Simulation summary

CaNiSn2 (P2_1/m, #11) was studied in r2SCAN meta-GGA, where its free-carrier plasma frequency equals 4.59 eV, its v_F,rms equals 6.70 ×10⁵ m/s, its interconnect figure of merit ρλ equals 16.1 ×10⁻¹⁶ Ω m², its minimum unscreened plasma frequency equals 4.22 eV, its ħω_p (max) equals 4.91 eV and its resistivity scaling figure of merit ρλ for the best axis equals 13.7 ×10⁻¹⁶ Ω m².
3R-niobium(IV) selenide was studied in r2SCAN+rVV10, where its free-carrier plasma frequency equals 1.42 eV, its v_F,rms equals 2.08 ×10⁵ m/s, its interconnect figure of merit ρλ equals 62.6 ×10⁻¹⁶ Ω m², its minimum unscreened plasma frequency equals 1.01 eV, its ħω_p (max) equals 1.59 eV and its resistivity scaling figure of merit ρλ for the best axis equals 47.9 ×10⁻¹⁶ Ω m². Experiment gives NbSe2 (P63/mmc) a plasma energy of 1.21 eV (along c, from the integrated optical conductivity, on a single crystal).
ScCoIrGa (F-43m, #216) was studied in r2SCAN meta-GGA, where its free-carrier plasma frequency equals 2.81 eV, its v_F,rms equals 3.76 ×10⁵ m/s and its interconnect figure of merit ρλ equals 25.9 ×10⁻¹⁶ Ω m².
Sc2HfCo3 (P-3m1) was studied in r2SCAN meta-GGA, where its free-carrier plasma frequency equals 4.41 eV, its v_F,rms equals 5.69 ×10⁵ m/s, its interconnect figure of merit ρλ equals 14.8 ×10⁻¹⁶ Ω m², its minimum unscreened plasma frequency equals 4.23 eV, its ħω_p (max) equals 4.50 eV and its resistivity scaling figure of merit ρλ for the best axis equals 14.2 ×10⁻¹⁶ Ω m².
Within r2SCAN meta-GGA, MnPd4Bi (C2/m) is found to have a free-carrier plasma frequency of 4.16 eV, a v_F,rms of 4.69 ×10⁵ m/s, an interconnect figure of merit ρλ of 14.6 ×10⁻¹⁶ Ω m², a minimum unscreened plasma frequency of 3.73 eV, a ħω_p (max) of 4.85 eV and a resistivity scaling figure of merit ρλ for the best axis of 11.2 ×10⁻¹⁶ Ω m².
BaMgPdGa (R3m, #160) was studied in r2SCAN meta-GGA, where its free-carrier plasma frequency equals 4.35 eV, its v_F,rms equals 5.25 ×10⁵ m/s, its interconnect figure of merit ρλ equals 15.3 ×10⁻¹⁶ Ω m², its minimum unscreened plasma frequency equals 2.11 eV, its ħω_p (max) equals 5.11 eV and its resistivity scaling figure of merit ρλ for the best axis equals 11.7 ×10⁻¹⁶ Ω m².
BaPt2B (Ima2, #46) was studied in r2SCAN meta-GGA, where its free-carrier plasma frequency equals 3.16 eV, its v_F,rms equals 4.22 ×10⁵ m/s, its interconnect figure of merit ρλ equals 21.6 ×10⁻¹⁶ Ω m², its minimum unscreened plasma frequency equals 2.46 eV, its ħω_p (max) equals 3.77 eV and its resistivity scaling figure of merit ρλ for the best axis equals 15.9 ×10⁻¹⁶ Ω m².
TiPtCu (I4mm, #107) was studied in r2SCAN meta-GGA, where its free-carrier plasma frequency equals 3.78 eV, its v_F,rms equals 4.04 ×10⁵ m/s, its interconnect figure of merit ρλ equals 15.1 ×10⁻¹⁶ Ω m², its minimum unscreened plasma frequency equals 3.29 eV, its ħω_p (max) equals 4.01 eV and its resistivity scaling figure of merit ρλ for the best axis equals 13.7 ×10⁻¹⁶ Ω m².
La2CoPt (Amm2, #38) was studied in r2SCAN meta-GGA, where its free-carrier plasma frequency equals 2.75 eV, its v_F,rms equals 3.47 ×10⁵ m/s, its interconnect figure of merit ρλ equals 23.7 ×10⁻¹⁶ Ω m², its minimum unscreened plasma frequency equals 2.48 eV, its ħω_p (max) equals 3.00 eV and its resistivity scaling figure of merit ρλ for the best axis equals 21.2 ×10⁻¹⁶ Ω m².
Within r2SCAN+rVV10, Ag2Au3S3 (C2, #5) is found to have a free-carrier plasma frequency of 2.10 eV, a v_F,rms of 2.65 ×10⁵ m/s, an interconnect figure of merit ρλ of 32.3 ×10⁻¹⁶ Ω m², a minimum unscreened plasma frequency of 1.34 eV, a ħω_p (max) of 2.84 eV and a resistivity scaling figure of merit ρλ for the best axis of 19.2 ×10⁻¹⁶ Ω m².
Mg3Rh2Pt (P4/mmm, #123) was studied in r2SCAN meta-GGA, where its free-carrier plasma frequency equals 5.98 eV, its v_F,rms equals 7.36 ×10⁵ m/s, its interconnect figure of merit ρλ equals 10.5 ×10⁻¹⁶ Ω m², its minimum unscreened plasma frequency equals 5.52 eV, its ħω_p (max) equals 6.20 eV and its resistivity scaling figure of merit ρλ for the best axis equals 9.63 ×10⁻¹⁶ Ω m².
Within r2SCAN meta-GGA, Sc2Rh2Zn15 (R-3m, #166) is found to have a free-carrier plasma frequency of 3.33 eV, a v_F,rms of 4.65 ×10⁵ m/s, an interconnect figure of merit ρλ of 22.7 ×10⁻¹⁶ Ω m², a minimum unscreened plasma frequency of 3.06 eV, a ħω_p (max) of 3.81 eV and a resistivity scaling figure of merit ρλ for the best axis of 18.8 ×10⁻¹⁶ Ω m².
Mg2NiPdAs2 (Ibam, #72) was studied in r2SCAN meta-GGA, where its free-carrier plasma frequency equals 3.12 eV, its v_F,rms equals 4.15 ×10⁵ m/s, its interconnect figure of merit ρλ equals 21.8 ×10⁻¹⁶ Ω m², its minimum unscreened plasma frequency equals 2.51 eV, its ħω_p (max) equals 3.50 eV and its resistivity scaling figure of merit ρλ for the best axis equals 16.9 ×10⁻¹⁶ Ω m².
Within r2SCAN meta-GGA, VCrMn (I4mm, #107) is found to have a free-carrier plasma frequency of 3.37 eV, a v_F,rms of 4.89 ×10⁵ m/s, an interconnect figure of merit ρλ of 22.1 ×10⁻¹⁶ Ω m², a minimum unscreened plasma frequency of 2.41 eV, a ħω_p (max) of 3.75 eV and a resistivity scaling figure of merit ρλ for the best axis of 17.7 ×10⁻¹⁶ Ω m².
HfV2Mo (Immm, #71) was studied in r2SCAN meta-GGA, where its free-carrier plasma frequency equals 3.96 eV, its v_F,rms equals 3.12 ×10⁵ m/s, its interconnect figure of merit ρλ equals 10.8 ×10⁻¹⁶ Ω m², its minimum unscreened plasma frequency equals 3.08 eV, its ħω_p (max) equals 5.05 eV and its resistivity scaling figure of merit ρλ for the best axis equals 6.64 ×10⁻¹⁶ Ω m².
Ba2InAl4Ge3 (P-4m2) was studied in r2SCAN meta-GGA, where its free-carrier plasma frequency equals 4.76 eV, its v_F,rms equals 7.79 ×10⁵ m/s, its interconnect figure of merit ρλ equals 18.8 ×10⁻¹⁶ Ω m², its minimum unscreened plasma frequency equals 1.26 eV, its ħω_p (max) equals 5.76 eV and its resistivity scaling figure of merit ρλ for the best axis equals 13.1 ×10⁻¹⁶ Ω m².